[measured] PuSe (Fm-3m, Z = 4, diffraction): unit cell volume = 192.4 Å³, or 24.05 Å³ per atom
[measured] V2Cu3H24O12F12 (P-1, Z = 1, 293 K, diffraction): unit cell volume = 463.2 Å³, or 8.74 Å³ per atom
[measured] H8PdC6N2Cl2 (P2/c, 38 atoms per cell, 296 K, diffraction): unit cell volume = 440.8 Å³, or 11.60 Å³ per atom
[measured] W5Si3 (body-centered tetragonal, I4/mcm, Z = 4, X-ray diffraction): unit cell volume = 458.1 Å³, or 14.32 Å³ per atom